First-principles data

TaBr5 (space group C2/m) was studied in HSE06 hybrid DFT, where its theoretical E_g^dir equals 2.97 eV, its theoretical fundamental gap including spin–orbit effects equals 2.81 eV and its theoretical direct band gap with SOC equals 2.84 eV. the sodium lutetium sulfide NaLuS2 (space group R-3m, No. 166) was studied in HSE06 hybrid DFT, where its theoretical E_g^dir equals 4.34 eV and its theoretical fundamental gap including spin–orbit effects equals 3.23 eV. RbTaOCl4 (space group C2) was studied in HSE06 hybrid DFT, where its theoretical E_g^dir equals 4.35 eV, its theoretical fundamental gap including spin–orbit effects equals 4.19 eV and its theoretical direct band gap with SOC equals 4.31 eV. monoclinic NaSbS2 was studied in r2SCAN+rVV10, where its theoretical E_g^dir equals 1.09 eV. In the lab, NaSbS2 (alloy, Fm-3m) shows a smallest direct gap of 2.0 eV (film, optical absorption). the strontium manganese oxide SrMnO3 (space group C2/m, No. 12) was studied in HSE06 hybrid DFT, where its theoretical E_g^dir equals 3.96 eV. In experiments on SrMnO3 (4H hexagonal perovskite, P63/mmc), the band gap is 2.5 eV (film, UV-Vis transmission). Cl2 P1 S4 Tl5 (space group Amm2, No. 38) was studied in HSE06 hybrid DFT, where its theoretical E_g^dir equals 2.15 eV, its theoretical fundamental gap including spin–orbit effects equals 1.86 eV and its theoretical direct band gap with SOC equals 2.05 eV. Within HSE06 hybrid DFT, CrSiF6·4H2O (space group P21/c, No. 14) is found to have a theoretical E_g^dir of 4.57 eV. Cr1 N1 O9 Rb1 U1 (space group P21/c, No. 14) was studied in HSE06 hybrid DFT, where its theoretical E_g^dir equals 3.98 eV, its theoretical fundamental gap including spin–orbit effects equals 3.81 eV and its theoretical direct band gap with SOC equals 3.84 eV. HgBeTe2 (space group Pmc21) was studied in r2SCAN+rVV10, where its theoretical E_g^dir equals 1.10 eV and its theoretical fundamental gap including spin–orbit effects equals 0.73 eV. the rubidium scandium oxide RbScO2 (space group P63/mmc, No. 194) was studied in r2SCAN meta-GGA, where its theoretical E_g^dir equals 4.44 eV. the scandium chromium oxide Sc6CrO12 (space group R-3, No. 148) was studied in HSE06 hybrid DFT, where its theoretical E_g^dir equals 1.98 eV and its theoretical fundamental gap including spin–orbit effects equals 1.92 eV. Within r2SCAN+U, the copper iron scandium oxide CuFeSc2O6 (space group Ibca, No. 73) is found to have a theoretical E_g^dir of 1.05 eV.